Simulation summary

Calculations on Pb₂GeTe₃ (P3m1) with r²SCAN+rVV10 yield a mass density of 7.66 g/cm^3, an energy relative to competing phases of 36 meV/atom and an atomization energy per atom of 3.28 eV atom⁻¹.
Calculations on beta-CuSCN (P6₃mc) with r²SCAN yield an atomic volume of 17.0 Å³ per atom. Experimentally, CuSCN (Pbca) has a volume of 16.53 Å³/atom (diffraction).
With r²SCAN, we obtain for BiRhO₃ (R3m) a net spin moment of 0.00 Bohr magnetons per atom.
With PBE, we obtain for ZrAu₂Zn (Fm3̄m) (wavelength: 633, thickness: 10) a minimum plasma frequency over polarization directions of 5.26 eV, a lowest plasmon energy of 12.00 eV, a transparency bandwidth above the lowest plasmon energy of 0.00 eV, a R(633 nm) of 49 %, a Q_LSP (−ε′/ε″) at 633 nm of 0.00 and a CIE 1976 lightness (L*) of 77.
Calculations on fluorite CdF2 (Fm-3m) (-1.6% biaxial strain in the (001) plane) with LDA yield an elastic strain energy of 4.810 meV/atom and a mean biaxial stress (tension positive) of -3.509 GPa.
With r²SCAN, we obtain for Pt₂Si₃ (P3̄m1) (remark: without LO-TO splitting) a highest Γ-point phonon frequency of 320 1/cm.
Calculations on B2PSb (P-4m2) with GW (G0W0 from PBEsol) yield a calculated band gap of 1.12 eV.
With VASP (PBE+U), we obtain for Sr in AlN an Et − Ev of 1.495 eV, an energy barrier for hole capture of 0.415 eV and a peak temperature in deep level transient spectroscopy of 745 K.